Crystal & Space group & Case & Theory & Volume [Å³/atom] & experiment \\
\hline
RhAu$_{3}$Sb$_{2}$ & P2$_{1}$/m & - & r²SCAN+rVV10 & 20 & - \\
HfVPd2Si4 & P4/mmm & - & HSE06 hybrid DFT & 14 & - \\
Lu$_{6}$Cr$_{3}$Th$_{11}$O$_{40}$ & P$\bar{4}$2m & - & r2SCAN meta-GGA & 14 & - \\
Cr$_{x}$Zn$_{1-x}$Pt$_{3}$ (x = 0.25) & Pm$\bar{3}$m & randomly substituted solid solution & r2SCAN meta-GGA & 15 & - \\
Ni$_{2}$In & Fd$\bar{3}$m & - & TPSS & 14 & Ni2In (P63/mmc): volume = 12.97 Å³/atom (diffraction) \\
La3As2 & C2/m & - & HSE06 hybrid DFT & 34 & - \\
SeO$_{2}$ & P2$_{1}$/c & - & vdW-DF-cx & 16 & SeO2 (P42/mbc): volume = 14.65 Å³/atom (173 K, diffraction) \\
NaCeSe$_{2}$ & R$\bar{3}$m & - & HSE06 hybrid DFT & 28 & - \\